Simulation summary

With r²SCANh, we obtain for Bi8Cd16TaSb7O48 (R3) a magnetic moment per atom of 0.00 μB per atom.
With HSE06, we obtain for C5H3N3O5 (Pna21) a calculated band gap of 3.24 eV.
Calculations on Sr5BaO6 (C2/m) with PBEsol yield a static k value of 25.1.
Calculations on Mo2N (R-3m) (at 8 GPa) with r²SCAN yield a ΔV/V0 of -2.308 %.
When Cr5Si3 (I4/mcm) is measured, the volume is 12.18 Å³/atom (diffraction). Calculations on D8m Cr5Si3 with r²SCAN+rVV10 yield a cell volume per atom of 12.1 Å3/atom.
Calculations on Mg4Rh2Cu (R-3m) with r²SCAN yield a partial DOS of Rh 4d states at EF per eV and Rh atom of 0.32 and a partial DOS of Cu 3d states at EF per eV and Cu atom of 0.080.
With PET-OMat-S+D3(BJ) (machine-learned potential), we obtain for CdGa4P4Te (R3m) a Voigt–Reuss–Hill shear modulus of 26.85 GPa, an E_VRH of 71.42 GPa, a C11 of 119.6 GPa, a C12 of 43.98 GPa, a C13 of 39.22 GPa and a C33 of 147.6 GPa.
Calculations on Au8In (I4/mmm) with r²SCAN yield a formation enthalpy of -0.06 eV/atom.
Calculations on N2O4 (P21/c) with r²SCAN+rVV10 yield a one-dimensional rms displacement of N atoms at 0 K of 0.069 Å and a one-dimensional rms displacement of O atoms at 0 K of 0.085 Å.
With r²SCAN, we obtain for a random mixed crystal of Ta1.5V1.5B2 (P4/mbm) a formation enthalpy of -0.71 eV/atom.
Calculations on MgZn3Se4 (Cc) with HSE06 yield a formation enthalpy of -1.00 eV/atom.
With r²SCAN, we obtain for Ti2CoNi3ZnGa (R3m) a largest local moment of 1.41 μB, a μ_0M_s of 0.00 T, an absolute value of the spin polarization at EF of 0.00 % and an energy by which FM order is favored over the best competing order of -23 meV per magnetic atom.
Calculations on ordered ZrSe0.5S1.5 (Pmn21) (temperature: 300 K) with r²SCAN+rVV10 yield a median group speed of heat-carrying modes in the direction of best heat conduction of 3.0 km s⁻¹ and a median lifetime of heat-carrying phonons along the direction of highest thermal conductivity of 20 ps.
When Rb2S2 (phase not stated) is measured, the density is 2.79 g/cm³. Calculations on Rb2S2 (P-62m) with r²SCAN+rVV10 yield a formation energy relative to the convex hull of 0.0 meV per atom, a crystal binding energy relative to isolated atoms of 3.06 eV/atom and a crystallographic density Dx of 2.88 g/cm^3.
With r²SCAN, we obtain for BaPdAuSn2 (P4/nmm) an unscreened Drude plasma frequency ħω_p of 4.33 eV, a lowest principal unscreened plasma frequency of 2.49 eV, a lowest plasmon excitation energy of 11.07 eV, a −Re(ε)/Im(ε) at a wavelength of 633 nm of 0.53, a solar-weighted absorptance of an optically thick sample of 39 % and a visible light transmittance of a 10 nm film of 40 %.
With r²SCAN+U shifted to the HSE06 gap, we obtain for NaMn2MoF8 (Cmmm) a direct-transition absorption onset at α = 1 × 10⁴ cm⁻¹ of 5.48 eV, a calculated energy difference ΔE (absorption onset minus band gap) of 1.06 eV, a direct-transition absorption onset at α = 10 × 10⁴ cm⁻¹ of 5.78 eV, a linear absorption coefficient (direct transitions, 589 nm) of 0.00 per μm and an ideal solar conversion efficiency of a 0.5 micron thick PV cell without phonon-assisted absorption of 0.0 %.